Computed values

Crystal	Space group	Case	Functional	Result	observed
HfSi	Cmcm	-	PBEsol, harmonic	upper bound over lower bound of the lowest phononic bandgap from DFT-PBEsol (taken as 1 without a gap) 1.92; harmonic ZPVE at the GGA-PBEsol level 44.0 meV atom⁻¹; vibrational contribution to the entropy at T = 298 K from DFT-PBEsol 53.8 J/(mol K)	-
hexagonal DyHS	No. 187	-	self-consistent phonons (a learned potential corrected by PBEsol, on DFT's structure as the potential relaxed it when warm)	T_min for dynamical stability (SCPH, PBEsol-corrected MLIP) 0.0 K; static ω_min of the cell-doubling modes (SCPH, 300 K, PBEsol-corrected potential) 94 1/cm; lowest optical phonon frequency at Γ in the static limit at 300 K from SCPH with a PBEsol-corrected interatomic potential 237 1/cm; lowest static ω_opt(Γ) if that mode is polar (SCPH, 300 K, PBEsol-corrected potential) 237 1/cm; lowest static phonon frequency in the supercell at 300 K from SCPH with a PBEsol-corrected machine-learning potential 46 1/cm; phonon entropy Sph (300 K, SCPH, PBEsol-corrected machine-learning force field) 61.8 J/(mol K)	-
rhombohedral TiMn2	No. 166	-	a learned potential, harmonic, on a structure that the potential relaxed and DFT didn't	edge ratio ν_high/ν_low of the lowest-lying vibrational band gap predicted by an ML potential (1 for a gapless spectrum) 1; zero-point vibrational energy (ZPVE) from a machine-learning interatomic potential 39.4 meV atom⁻¹; harmonic lattice entropy at 298 K from ML force field phonons 79.8 J/(mol K)	-
orthorhombic BaCo2O3	No. 44	-	harmonic phonons (r2SCAN+U, with PBE+U's Born charges)	r2SCAN+U top-to-bottom frequency ratio of the first phonon gap (1 if gapless) 1; r2SCAN+U ZPE 49.2 meV atom⁻¹; phonon entropy at 298 K calculated with r²SCAN+U 150.0 J/(mol K); phonon heat capacity at 298 K in the harmonic approximation (r2SCAN+U) 127.8 J/(mol K)	-
tetragonal Ta4N5	No. 87	-	r2SCAN, harmonic, at constant volume	harmonic vibrational heat capacity at 298 K calculated with r2SCAN 166.5 J/(mol K)	-
cubic Laves phase LuIr2	-	-	PET-MAD, by thermodynamic integration	melting point predicted by a universal machine-learning interatomic potential 2653 K; heat of fusion by a universal potential 121.8 kJ/mol; solid-to-liquid volume change predicted by a foundation-model potential 7.9 %	-
cubic TaOsSb	No. 216	-	PET-OMat, quasi-harmonic to first order, at constant pressure (on a structure that the potential relaxed and DFT didn't)	constant-pressure heat capacity at 300 K from a machine-learning potential 72.3 J/(mol K)	-
PtS	P42/mmc	-	DFT (PBEsol)	absolute entropy at 298.15 K 56.18 J/(mol K)	standard entropy 55.1 J/(mol K) (298 K)
orthorhombic zirconium dioxide (ZrO2)	No. 62	temperature: 300	self-consistent phonons (a learned potential corrected by PBEsol, on DFT's structure as the potential relaxed it when warm)	phonon entropy Sph (300 K, SCPH, PBEsol-corrected machine-learning force field) 51.0 J/(mol K); T_min for dynamical stability (SCPH, PBEsol-corrected MLIP) 0.0 K	ZrO2 (phase not stated): standard entropy 50.4 J/(mol K) (298 K)
Sr2MgNi3N3	Amm2	-	a learned potential, quasi-harmonic to first order, at constant pressure, on a structure that the potential relaxed and DFT didn't	constant-pressure heat capacity at 300 K from a machine-learning potential 184.5 J/(mol K)	-
cubic Y4SbP3	No. 221	-	DFT (PBEsol)	coefficient of linear expansion at 300 K averaged over the three principal axes 10.07 ×10⁻⁶ K⁻¹; Grüneisen parameter at 300 K 1.530; heat capacity Cp at 300 K 188.48 J/(mol K); absolute entropy at 298.15 K 248.24 J/(mol K)	-
V	Im-3m	-	DFT (PBEsol)	coefficient of linear expansion at 300 K averaged over the three principal axes 8.068 ×10⁻⁶ K⁻¹; Grüneisen parameter at 300 K 1.537; heat capacity Cp at 300 K 24.59 J/(mol K); absolute entropy at 298.15 K 29.99 J/(mol K)	linear thermal expansion coefficient 7.8 10⁻⁶/K (295 K), Grüneisen parameter 1.29 (at normal volume (V/V0 = 1)), heat capacity 24.89 J/(mol K) (bcc, 298.15 K), standard entropy 28.9 J/(mol K) (298.15 K, evaluated compilation)